DFT results

r²SCAN, quasi-harmonic to first order, at constant pressure, with the electrons' part, if any gives Li<sub>2</sub>SiF<sub>6</sub> in P321 a heat capacity at constant pressure at room temperature (r2SCAN) of 176.4 J/(mol K).
r²SCAN, quasi-harmonic to first order, at constant pressure, with the electrons' part, if any gives TmRh3B2 in P6/mmm a heat capacity at constant pressure at room temperature (r2SCAN) of 134.4 J/(mol K).
r²SCAN, quasi-harmonic to first order, at constant pressure gives delafossite LaCuO2 in R-3m a heat capacity at constant pressure at room temperature (r2SCAN) of 84.4 J/(mol K).
r²SCAN+rVV10, quasi-harmonic to first order, at constant pressure predicts that RbTlPbO2 in C2/m has a heat capacity at constant pressure at room temperature (r2SCAN) of 117.0 J/(mol K).
r²SCAN, quasi-harmonic to first order, at constant pressure, with the electrons' part, if any predicts that NiP<sub>3</sub> in Im-3 has a heat capacity at constant pressure at room temperature (r2SCAN) of 86.8 J/(mol K).
Experimentally, HoMnO3 (P63cm) has a heat capacity of 105.7 J/(mol K) (298 K, one fit to own DSC data). r²SCAN, quasi-harmonic to first order, at constant pressure, with the electrons' part, if any predicts that HoMnO3 in Pnma has a heat capacity at constant pressure at room temperature (r2SCAN) of 99.5 J/(mol K).
r²SCAN, quasi-harmonic to first order, at constant pressure, with the electrons' part, if any gives Zn<sub>2</sub>VO<sub>7</sub>I in Pc a heat capacity at constant pressure at room temperature (r2SCAN) of 211 J/(mol K).
In experiments on VO (Fm-3m), the heat capacity is 10.86 cal/(mol K) (298 K). r²SCAN, quasi-harmonic to first order, at constant pressure, with the electrons' part, if any predicts that VO in Pmmn has a heat capacity at constant pressure at room temperature (r2SCAN) of 39.8 J/(mol K).
r²SCAN, quasi-harmonic to first order, at constant pressure, with the electrons' part, if any gives BaB<sub>2</sub>C<sub>6</sub> in Fmm2 a heat capacity at constant pressure at room temperature (r2SCAN) of 101.7 J/(mol K).
r²SCAN, quasi-harmonic to first order, at constant pressure, with the electrons' part, if any predicts that melilite-type ZnSr<sub>2</sub>Si<sub>2</sub>O<sub>7</sub> has a heat capacity at constant pressure at room temperature (r2SCAN) of 216 J/(mol K).
r²SCAN, quasi-harmonic to first order, at constant pressure, with the electrons' part, if any predicts that BaB<sub>2</sub>C<sub>5</sub> in C2 has a heat capacity at constant pressure at room temperature (r2SCAN) of 92.8 J/(mol K).
r²SCAN, quasi-harmonic to first order, at constant pressure, with the electrons' part, if any gives Li2MgBr4 in Pmn21 a heat capacity at constant pressure at room temperature (r2SCAN) of 165.9 J/(mol K).